Calculated properties

At the PBEsol level, AlB2-type ZrB2 [P6/mmm] (-1.6% biaxial strain in the (11-20) plane) shows a lattice constant a of 3.122 Å, a lattice constant c of 3.450 Å, a density of 6.368 g/cm³, a mean distance to the nearest neighbour of 2.023 Å, a shortest distance from B to its first shell of neighbours of 1.790 Å and a longest distance from B to its first shell of neighbours of 1.823 Å. In experiments on unstrained ZrB2 (AlB2 type, P6/mmm), a = 3.17 Å. In experiments on unstrained ZrB2 (P6/mmm), the density is 6.1 g/cm³ (theoretical density).

According to r2SCAN, TiP-type zirconium monoarsenide [P6_3/mmc] (P = 4 GPa) has a lattice constant a of 3.788 Å, a lattice constant c of 12.80 Å, a density of 6.939 g/cm³, a mean distance to the nearest neighbour of 2.680 Å, a shortest distance from As to its first shell of neighbours of 2.649 Å and a longest distance from As to its first shell of neighbours of 2.773 Å. In the lab, ZrAs (α, TiAs type, P63/mmc) at ambient pressure shows a = 3.804, c = 12.867 Å (298 K).

At the PBE level, Ca substituting for Li in NaLiN2O6 [R-3] (1 in 4) shows a lattice constant a of 4.995 Å, a lattice constant c of 16.66 Å, a mean distance from the doped site to its 6 nearest neighbours of 2.335 Å and a change in volume per atom of 4.921 %.

At the PBEsol level, titanium nitride (P = 7.5 GPa) shows a lattice constant a of 4.171 Å, a density of 5.662 g/cm³, a mean distance to the nearest neighbour of 2.086 Å, a shortest distance from N to its first shell of neighbours of 2.086 Å, a longest distance from N to its first shell of neighbours of 2.086 Å and a change in volume of -2.346 %. Experiment gives TiN (Fm-3m) at ambient pressure a = 4.24 Å. Experiment gives TiN (cubic, Fm-3m) at ambient pressure a density of 5.44 g/cm³ (theoretical density).

According to PBEsol, BaHgO2 [R-3m] has a lattice constant a of 4.093 Å, a lattice constant c of 19.31 Å, a density of 6.576 g/cm³ and a mean distance to the nearest neighbour of 2.149 Å. Measurements on it find a = 4.099, c = 19.355 Å (powder, diffraction).

At the PBEsol level, CrB-type niobium monoboride (+1% [010] uniaxial strain) shows a lattice constant a of 3.269 Å, a lattice constant b of 8.777 Å, a lattice constant c of 3.148 Å, a density of 7.627 g/cm³, a mean distance to the nearest neighbour of 2.134 Å and a shortest distance from B to its first shell of neighbours of 1.874 Å. Experiment gives NbB (Cmcm) a = 3.296, b = 8.722, c = 3.165 Å (polycrystal, 295 K, powder X-ray diffraction, on the paper's own axes). Experiment gives unstrained NbB (Cmcm) a density of 7.5 g/cm³ (theoretical (X-ray) density).

At the r2SCAN level, LaAuGe [P6_3mc] (P = 1.5 GPa) shows a lattice constant a of 4.475 Å, a lattice constant c of 8.129 Å, a density of 9.622 g/cm³, a mean distance to the nearest neighbour of 2.791 Å, a shortest distance from Ge to its first shell of neighbours of 2.599 Å and a longest distance from Ge to its first shell of neighbours of 2.599 Å. Measurements on LaAuGe (P63mc) at ambient pressure find a = 4.462, c = 8.161 Å (diffraction).

At the r2SCAN level, epsilon-zirconium dihydride [I4/mmm] shows a lattice constant a of 3.522 Å, a lattice constant c of 4.430 Å, a density of 5.636 g/cm³ and a mean distance to the nearest neighbour of 2.080 Å. Measurements on it find a = 3.527, c = 4.476 Å (body-centred tetragonal, X-ray diffraction) and a density of 5.61 g/cm³ (298 K).